First-principles data

B3 zinc monoxide, +2.4% biaxial strain in the (001) plane | GGA-PBEsol | ρ: 5.660 g/cc | mean nearest-neighbour distance: 1.981 Å | shortest Zn–neighbor distance in the first coordination shell: 1.981 Å | distance from zinc to the furthest atom in its first coordination sphere: 1.981 Å | lattice strain perpendicular to the (001) planes: -3.849 %; vs measured: unstrained ZnO (zincite, P63mc): density 5.7 g/cm³
ordered WSe₀.₅Te₁.₅ (P3m1, #156), at 2 GPa | rev-vdW-DF2 | V/N: 23.9 Å3/atom
Na₃AsSe₄ (I4̄3m, #217) | r2SCAN+rVV10 | ρ: 3.92 g/cc | E_compound − E_competing phases: -12 meV atom⁻¹ | cohesive energy: 3.00 eV per atom
CrOBr (Pmmn) | r2SCAN+rVV10 (remark: the magnetic order is undecided) | largest atom-resolved magnetic moment: 2.44 μB | magnetisation μ_0M: 0.67 T | energy by which FM order is favored over the best competing order: 0.0 meV per magnetic atom
AlPdO₂ (R3̄m, #166) | r²SCAN | transparency bandwidth above the lowest plasmon energy: 0.32 eV | photon-energy span of the hyperbolic band: 1.05 eV | C*_ab: 6 | CIELAB lightness: 61 | a* (+ red, − green): 6 | CIELAB b*: -1
Ba2FeWO6 (Fm-3m) | r2SCAN+U | largest atom-resolved magnetic moment: 3.51 μB | magnetisation μ_0M: 0.00 T | energy by which FM order is favored over the best competing order: -6 meV per magnetic atom; vs measured: Ba2FeWO6 (I4/m): ordered moment 3.49 μB (for Fe, 10 K, neutron powder diffraction)
ZnBN (R3̄m, #166) | r2SCAN+rVV10 | formation enthalpy: -0.89 eV per atom
hafnium monophosphide (Fm3̄m, #225) | GGA-PBEsol | net magnetization: 0.00 μB/atom